Simulation summary

α-PbO2-type SnO2 [Pbcn]
functional: an optimally tuned hybrid (PBE-based, with a spin-orbit correction)
calculated band gap indirectness (E_dir − Eg) from the optimally tuned hybrid: 0.00 eV

magnesium molybdenum oxide Mg2MoO4 [P4122, tetragonal]
functional: r2SCAN+U
electric field gradient Vzz at Mo: -9.66 ×10²¹ V/m²
asymmetry parameter of the electric field gradient at Mo: 0.21
abs(CQ) for Mo: 5.14 MHz
highest ν_NQR(Mo): 1.53 MHz

hafnium(IV) nitride (Hf3N4) [C2/m, monoclinic]
functional: PET-MAD-S 1.6 (machine-learned potential)
atomic volume: 13.0 Å³/atom
measured: Hf3N4 (I-43d): volume = 10.75 Å³/atom (diffraction)

cadmium zinc telluride Cd3ZnTe4 [P-43m, cubic]
functional: r2SCAN+rVV10
mean on-site force constant Φii of Cd: 79 N/m
mean on-site force constant Φii of Zn: 77 N/m
mean on-site force constant Φii of Te: 110 N/m